{"compound": "InGa2TeSe2", "space_group": "P3m1", "method": "evGW@r2SCAN", "calculated smallest direct gap [eV]": 1.240}
{"compound": "RbTl3I4", "space_group": "Cmmm", "method": "HSE06", "calculated smallest direct gap [eV]": 3.148, "shear modulus (Hill average) [GPa]": 5.67, "Young's modulus (Hill average) [GPa]": 14.83, "Poisson's ratio (Hill average)": 0.307, "longitudinal speed of sound in a polycrystal [km/s]": 1.946, "transverse speed of sound in a polycrystal [km/s]": 1.027}
{"compound": "Na2Ge2O5", "space_group": "C2/m", "method": "LDA+U", "calculated smallest direct gap [eV]": 1.776}
{"compound": "Zn6S2TeSe3", "space_group": "P1", "system": "-1.5% uniaxial strain along [001]", "method": "HSE06", "calculated smallest direct gap [eV]": 2.467}
{"compound": "SrH2S2", "system": "two-dimensional crystal", "method": "HSE12s", "calculated smallest direct gap [eV]": 4.929}
{"compound": "CaIn2O4", "space_group": "Fd-3m", "system": "-1.2% biaxial strain parallel to (001)", "experimental value": "unstrained CaIn2O4 (orthorhombic, Pnma): band gap 3.88 eV (powder, diffuse reflectance)", "method": "HSE06", "calculated smallest direct gap [eV]": 3.578, "energy relative to the unstrained cell [meV/atom]": 1.597, "mean in-plane stress, positive in tension [GPa]": -1.513}
{"compound": "ZrTi2SnS8", "space_group": "P2/m", "system": "+1.5% biaxial strain parallel to (001)", "method": "HSE06+D3(BJ)", "calculated smallest direct gap [eV]": 1.195}
{"compound": "CdHgS2", "space_group": "R3m", "method": "PBEsol", "remark": "doubtful: the gap is so narrow that the bands may be crossed or inverted", "calculated smallest direct gap [eV]": 0.047}
{"compound": "cubic Hf3N4", "space_group": "I-43d", "experimental value": "band gap 2.05 eV (soft X-ray absorption and emission spectroscopy)", "method": "r2SCAN", "calculated smallest direct gap [eV]": 1.355}
{"compound": "ZrMo2O8", "space_group": "Pmn21", "method": "HSE06", "calculated smallest direct gap [eV]": 4.808}
{"compound": "Mg6NPSb2", "space_group": "Fm-3m", "method": "DD-r2SCANH", "calculated smallest direct gap [eV]": 1.392}
{"compound": "Hf2Ti2SnS10", "space_group": "C2/m", "system": "+0.8% biaxial strain parallel to (100)", "method": "r2SCAN+D3(BJ)", "calculated smallest direct gap [eV]": 0.919}